DFT results

r2SCAN meta-GGA gives HfTaB₄ in P6/mmm (wavelength: 633, thickness: 10) a CIELAB b* of 12, a chroma C* of 12, a flat-surface solar absorptance of 34 %, a visible light transmittance of a 10 nm thick film of 30 % and an energy width of the hyperbolic regime of 0.00 eV.
r²SCAN+U fit to orders, Monte Carlo predicts that MnO in P321 (transition: Néel) has a T_N from exchange constants fitted to spin-configuration energies of 600 K. Measurements on MnO (rock-salt, Fm-3m) find a Néel temperature of 116 K (neutron diffraction).
r²SCAN+U+rVV10 predicts that Sr3Fe2O5Cl2 in I4/mmm has a net magnetic moment μ of 0.00 Bohr magnetons per atom.
r2SCAN meta-GGA predicts that LaHg in R3̄m has an average volume per atom of 29.6 Å³/atom. As measured, LaHg (Pm-3m) has a volume of 28.25 Å³/atom (diffraction).
r²SCAN+U predicts that CdMnOF2 in P-1 has a max. atomic moment of 4.11 Bohr magnetons, a magnetization of 0.00 T and an energy of the lowest non-ferromagnetic order relative to the ferromagnetic state of -9 meV per magnetic atom.
DD-RSH-CAM predicts that Na5(N3)Cl4 in R-3m has a calculated energy by which the lowest direct gap exceeds the band gap with the DD-RSH-CAM functional of 0.00 eV.
GGA-PBE gives antifluorite Li₂Se in Fm3̄m a Hill-averaged Poisson ratio of 0.190, a longitudinal wave velocity of the polycrystalline aggregate of 4.923 km s⁻¹, a polycrystalline shear wave velocity of 3.046 km s⁻¹ and a θ_D^el of 381.1 K.
PET-OMAD, quasi-harmonic to first order (on a structure that the potential relaxed and DFT didn't) predicts that ScZrN₂ in P4/mmm has an average linear thermal expansion coefficient at 300 K (machine-learning potential) of 5.7 ppm/K, a mean linear thermal expansion coefficient from 300 to 1000 K predicted by a machine-learning potential of 6.8 ppm/K, an axial thermal expansivity along a at T = 300 K using a machine-learned force field of 5.9 ppm/K, a linear thermal expansion coefficient along the b axis at 300 K from a machine-learned potential of 5.9 ppm/K and a MLIP-predicted c-axis CTE at 300 K of 5.3 ppm/K.
HSEsol predicts that InGa3S4 in P3m1 has a calculated direct band gap of 2.041 eV.
HSE06 hybrid DFT predicts that ScAl(BO₃)₂ in R3̄ has a calculated bandgap energy of 6.44 eV.
HSE06 hybrid DFT predicts that defect chalcopyrite CdAl₂S₄ in I4̄ has a calculated bandgap energy of 3.88 eV. As measured, CdAl2S4 (I-4) has a band gap of 3.82 eV (single crystal, 295 K, transmittance and reflectance).
BEEF-vdW predicts that PtCdSn in F4̄3m has a calculated bandgap energy of 0.00 eV.
GGA-PBEsol gives Ta₇Ga in Pm3̄ an average volume per atom of 17.4 Å³/atom.
r²SCAN+rVV10 predicts that NaBaHI in P4/nmm has an average volume per atom of 36.1 Å³/atom.
PET-OMAD-S (machine-learned potential) predicts that In₂GaAs₃ in I4̄m2 has a polycrystalline shear modulus in the Voigt-Reuss-Hill approximation of 27.73 GPa, an E_VRH of 71.42 GPa, a second-order elastic constant C11 of 99.01 GPa, a second-order elastic constant C12 of 25.29 GPa, a second-order elastic constant C13 of 44.05 GPa and a second-order elastic constant C33 of 80.04 GPa.
phonons alone in r²SCAN, at 300 K predicts that Y₂CCl in R3̄m has an electron MFP at 300 K of 5.7 nm.
HSE06 hybrid DFT predicts that TlPbF₃ in Pnma has a calculated minimum direct band gap of 4.66 eV.
r²SCAN+rVV10 gives In₂Sn₁₇ in C2 a ρ_calc of 5.45 g/cm3, a decomposition energy (negative if stable) of 72 meV per atom and a cohesive energy of 3.31 eV atom⁻¹.
r²SCAN+rVV10 gives Rb₂ZrBr₆ in Fm3̄m an average volume per atom of 33.1 Å³/atom.
r2SCAN meta-GGA gives CuRhSe₂ in R3m a shear modulus μ of 37 GPa and a Young's modulus of 98 GPa.
GGA-PBEsol gives AlBAs₂ in R3m (under biaxial strain of -0.8% in the (0001) plane) an out-of-plane strain ε_⊥ for the (0001) orientation of 0.311 %.
GGA-PBE gives YFe₄B₄ in P4₂/n a net magnetic moment μ of 0.09 Bohr magnetons per atom.
GGA-PBE predicts that AgMo in P4/nmm has an average volume per atom of 17.2 Å³/atom.
HSE06 hybrid DFT predicts that ScSeI in Pmmn has a calculated bandgap energy of 2.08 eV.